Simulation summary

- Mg2HfIr2Au (P4/mmm): phonons alone in r2SCAN, at 300 K r2SCAN electron mean free path at 300 K 19.2 nm
- CaBe2Ge2-type SrPd2Sb2: r2SCAN D(EF) 0.41 per eV per atom
- BaYPt10 (Pmmm): r2SCAN density of states at the Fermi level with spin-orbit coupling 0.65 per eV per atom
- natroxalate (Na2C2O4): r2SCAN 1D u_rms(Na) at 298 K 0.126 Å, 1D u_rms(C) at 298 K 0.102 Å, 1D u_rms(O) at 298 K 0.127 Å
- Gd2CoGe2 (C2/m): r2SCAN zz component of the Co electric-field-gradient tensor in its principal axis system 4.44 ×10²¹ V/m², EFG asymmetry parameter η at the Co site 0.95, magnitude of the Co quadrupole coupling constant 45.1 MHz, highest pure quadrupole resonance frequency of cobalt 8.72 MHz
- Co2FeAl (P4/mmm): LDA N(E) within ~0.2 eV of EF 0.523 states/eV per atom, Fermi-surface average of vF 3.426 10⁵ m/s, spin polarisation near the Fermi level 1.00 %, maximum local spin moment 2.552 Bohr magnetons [lab value: CoFe0.5Al0.5 (Pm-3m): ordered moment 2.68 μB (film, 10 nm, for Fe, 300 K, XMCD sum rules)]
- ordered Mg0.75Zn0.25O (Pm-3m): r2SCAN+rVV10 with independent particles and HSE06's gap Vd 51.2
- Sr3AgBiO6 (R-3c): r2SCAN elastic constant C11 135 GPa, elastic constant C12 68.7 GPa, elastic constant C13 56.2 GPa, elastic constant C33 193 GPa, elastic constant C44 42.5 GPa, elastic constant C14 -4.4 GPa
- Rb4AuICl2 (P2/m): r2SCAN+rVV10 Rb–Cl nearest-neighbor distance 3.27 Å, Rb–Au nearest-neighbor distance 3.48 Å, Rb–I nearest-neighbor distance 3.55 Å
- Tl2HgSiSe4 (I-42m), conduction electrons: r2SCAN + SOC (remark: The undoped crystal's own electrons and holes change the coefficient by 10 μV/K or more up to 10¹⁸ per cm³ at 900 K, and the second set's often at heavier doping and lower temperature too. Those values hang on the gap, and on giving electrons and holes the same relaxation time. r2SCAN usually makes a gap too narrow. HSE06 gives these bands a gap of 1.10 eV) Seebeck coefficient at 900 K and a carrier concentration of 1e+18 cm⁻³ -525 μV/K, Seebeck coefficient at 900 K and a carrier concentration of 1e+19 cm⁻³ -400 μV/K, Seebeck coefficient at 900 K and a carrier concentration of 1e+20 cm⁻³ -213 μV/K, Seebeck coefficient at 900 K and a carrier concentration of 1e+21 cm⁻³ -66 μV/K
- ScGaGe2 (I4/mmm): r2SCAN real permittivity ε′ at 633 nm -11, dielectric loss factor ε″ at 633 nm wavelength 39
- NiV(BO3)2 (P-1): r2SCAN+U magnitude of the V quadrupole coupling constant 11.9 MHz, highest pure quadrupole resonance frequency of vanadium 2.52 MHz, zz component of the B electric-field-gradient tensor in its principal axis system 2.81 ×10²¹ V/m², EFG asymmetry parameter η at the B site 0.05, magnitude of the B quadrupole coupling constant 2.76 MHz, highest pure quadrupole resonance frequency of boron 1.38 MHz
- IrIn2O6 (P42/mnm), (001) surface, 14.7 Å film: r2SCAN+D3(BJ) (remark: doubtful: it includes the strain energy of another functional's geometry) surface energy 1.85 J/m^2
- C14H16S4 (P-1): r2SCAN+rVV10 E(VB) − E(VB−1) 0.27 eV
- TmAu(111) [Pm-3m] on tellurium dioxide (101) [P41212]: r2SCAN+rVV10 minimum interfacial distance 2.09 Å, interfacial dipole energy -0.84 eV
- MgGaO(BO3) (Pnma): r2SCAN number of 2p electrons per oxygen atom in filled states 5.1, occupied O 2p band center relative to the valence band maximum -3.16 eV